DFT results

| Formula | Space group | Case | Theory | Result | measured |
|---|---|---|---|---|---|
| paramontroseite vanadium(IV) oxide (VO2) | Pnma | - | r2SCAN+U | isochoric heat capacity (50 K) 4.2 J/(mol K); isochoric heat capacity (100 K) 16.5 J/(mol K); isochoric heat capacity (200 K) 40.2 J/(mol K); isochoric heat capacity (298 K) 54.0 J/(mol K); isochoric heat capacity (600 K) 68.4 J/(mol K); isochoric heat capacity (1000 K) 72.3 J/(mol K) | V2O4 (α, P21/c): heat capacity = 27.96 cal/(mol K) (298 K) |
| Pt3CaSi2 | C2/m | - | r2SCAN | energy above hull 36 meV/atom; cohesive energy 5.70 eV/atom; states at Fermi level 0.28 per eV per atom; unenhanced Sommerfeld coefficient 4.02 mJ/(mol K²); density 10.85 g/cm³; formation energy with spin-orbit coupling -0.925 eV/atom | - |
| ZrRu3Si2 | P-3m1 | - | PBEsol | mean linear thermal expansion coefficient at 300 K 8.106 10⁻⁶/K; mean Grüneisen parameter at 300 K 2.221; heat capacity at constant pressure at 300 K 138.00 J/(mol K); entropy at 298.15 K 159.18 J/(mol K) | - |
| IrZr2 | I4/mcm | double counting: fixed, bands: pbesol, kelvin: 600 | PBEsol+DMFT at 600 K with a fixed double counting, paramagnetic | paramagnet's gap by DMFT 0.0 eV; mass enhancement by DMFT 1.00; electronic heat capacity coefficient γ by DMFT, per formula unit 8.3 mJ/(mol K²); paramagnet's largest lasting local moment along one axis by DMFT 0.00 μB; largest instantaneous local moment along one axis by DMFT 1.32 μB | IrZr2 (I4/mcm): band gap = 0 eV (a metal, no gap), Sommerfeld coefficient = 17.4 mJ/(mol K²) (by heat capacity, on a polycrystal) |
| PdKF6 | R-3m | - | r2SCAN | energy above hull 0.0 meV/atom; cohesive energy 3.06 eV/atom; states at Fermi level 0.48 per eV per atom; unenhanced Sommerfeld coefficient 9.04 mJ/(mol K²); density 3.72 g/cm³ | - |
| Al4Ru2TaTi | P4mm | - | PBEsol+DMFT | electronic heat capacity coefficient γ 13.288 mJ/(mol K²) | - |
| AgInSiSe4 | I-4 | - | r2SCAN+rVV10 | isochoric heat capacity (50 K) 67.2 J/(mol K); isochoric heat capacity (100 K) 115.5 J/(mol K); isochoric heat capacity (200 K) 150.5 J/(mol K); isochoric heat capacity (298 K) 162.4 J/(mol K); isochoric heat capacity (600 K) 171.5 J/(mol K); isochoric heat capacity (1000 K) 173.6 J/(mol K) | - |
| Zn11NiMg | C2/m | - | r2SCAN | energy above hull 50 meV/atom; cohesive energy 1.81 eV/atom; states at Fermi level 0.32 per eV per atom; unenhanced Sommerfeld coefficient 9.8 mJ/(mol K²); density 7.09 g/cm³ | - |
| Be3ZnTe4 | P63mc | - | r2SCAN, harmonic | ratio of the lowest phonon gap's upper edge to its lower (1 if there is no gap) by r2SCAN 1.19; zero-point energy by r2SCAN 44.0 meV per atom; vibrational entropy at 298 K by r2SCAN 239.2 J/(mol K) | - |
| Sc8Ge3AsTe4 | R-3m | - | r2SCAN | energy above hull 11 meV/atom; cohesive energy 4.77 eV/atom; states at Fermi level 0.20 per eV per atom; unenhanced Sommerfeld coefficient 7.7 mJ/(mol K²); density 5.19 g/cm³; formation energy with spin-orbit coupling -1.275 eV/atom | - |
| ZnSiO3 | Pbca | - | r2SCAN | vibrational entropy (50 K) 5.5 J/(mol K); vibrational entropy (100 K) 21.5 J/(mol K); vibrational entropy (200 K) 55.5 J/(mol K); vibrational entropy (298 K) 85.0 J/(mol K); vibrational entropy (600 K) 153.5 J/(mol K); vibrational entropy (1000 K) 212.0 J/(mol K) | standard entropy = 90 J/(mol K) (orthorhombic) |
| Al4CoLa | Cmcm | - | PBEsol+DMFT | electronic heat capacity coefficient γ 6.210 mJ/(mol K²) | - |
| BaVS3 | Cmc21 | - | PBEsol+DMFT | electronic heat capacity coefficient γ 26.410 mJ/(mol K²) | - |
| Pt2Sc2Ca | I4/mmm | - | r2SCAN | energy above hull 14 meV/atom; cohesive energy 5.38 eV/atom; states at Fermi level 0.68 per eV per atom; unenhanced Sommerfeld coefficient 8.05 mJ/(mol K²); density 7.71 g/cm³; formation energy with spin-orbit coupling -1.068 eV/atom | - |
| AgNi4La2Sb3 | P-4m2 | - | r2SCAN | energy above hull 24 meV/atom; cohesive energy 4.35 eV/atom; states at Fermi level 0.44 per eV per atom; unenhanced Sommerfeld coefficient 10.5 mJ/(mol K²); density 8.29 g/cm³; formation energy with spin-orbit coupling -0.652 eV/atom | - |
| Al4Ca | I4/mmm | - | r2SCAN | energy above hull 1 meV/atom; cohesive energy 3.51 eV/atom; states at Fermi level 0.28 per eV per atom; unenhanced Sommerfeld coefficient 3.30 mJ/(mol K²); density 2.34 g/cm³ | Al4Ca (phase not stated): density = 2.33 g/cm³ (X-ray density) |